compound & symmetry & case & functional & result & experiment \\
\hline
orthorhombic Al$_5$Sb$_3$Se$_3$ & Pmm2, #25 & in the unit cell of Al$_5$As$_3$Se$_3$ & HSEsol & theoretical smallest direct gap 0.790 eV & - \\
orthorhombic indium orthoarsenate & Cmcm, #63 & - & PBEsol+D3 & theoretical smallest direct gap 1.867 eV & - \\
BiGaO3 & R-3 & - & HSE06+D3(BJ) & theoretical smallest direct gap 4.276 eV; hole mass (harmonic mean over directions) 1.285 m_e; shear modulus (Hill average) 36.11 GPa; Young's modulus (Hill average) 89.20 GPa; elastic constant C11 202.7 GPa; elastic constant C12 77.48 GPa & - \\
orthorhombic Cu$_3$AsS$_4$ & Pmn2$_1$, #31 & ε$_{biax}$ = +0.5% in the (100) plane & HSE12s & theoretical smallest direct gap 1.667 eV; energy relative to the unstrained cell 0.376 meV/atom; mean in-plane stress, positive in tension 0.640 GPa & unstrained Cu3AsS4 (Pmn21): smallest direct gap = 1.44 eV (optical and photocurrent spectra) \\
C4H21NO6 & P21/m & at 2 GPa & r2SCAN+D4 & theoretical smallest direct gap 5.471 eV & - \\
tetragonal ordered MgSe$_{0.5}$S$_{0.5}$ & P$\bar{4}$m2, #115 & - & DFT-HSE06 & theoretical smallest direct gap 3.837 eV & - \\
trigonal HgZn$_5$Te$_6$ (mercury zinc telluride) & P3m1, #156 & - & DFT-PBEsol & theoretical smallest direct gap 0.461 eV & - \\
rhombohedral KTlCl$_2$ (potassium thallium chloride) & R$\bar{3}$m, #166 & - & DFT-r2SCAN & theoretical smallest direct gap 4.143 eV & - \\
Ge3SnSe2Te2 & P4mm & - & WC & theoretical smallest direct gap 0.413 eV & - \\
rhombohedral LiAgPb$_2$I$_6$ (lithium silver lead iodide) & R3, #146 & - & PBE0-1/3 & theoretical smallest direct gap 4.288 eV & - \\
orthorhombic AgAlSTe & I2$_1$2$_1$2$_1$, #24 & - & DFT-HSE06 & theoretical smallest direct gap 2.050 eV; hole mass (harmonic mean over directions) 0.508 m_e & - \\
trigonal ordered SnS$_{1.5}$Se$_{0.5}$ & P$\bar{3}$m1, #164 & - & DFT (LDA) & theoretical smallest direct gap 1.169 eV & - \\